Experimental results

By experiment, one obtains for TaN (cubic, Fm-3m, 8 atoms per cell, powder) a cell volume V of 80.79 Å³.
By experiment, one obtains for LaIn3 (Pm-3m, Z = 1) a cell volume V of 106 Å³.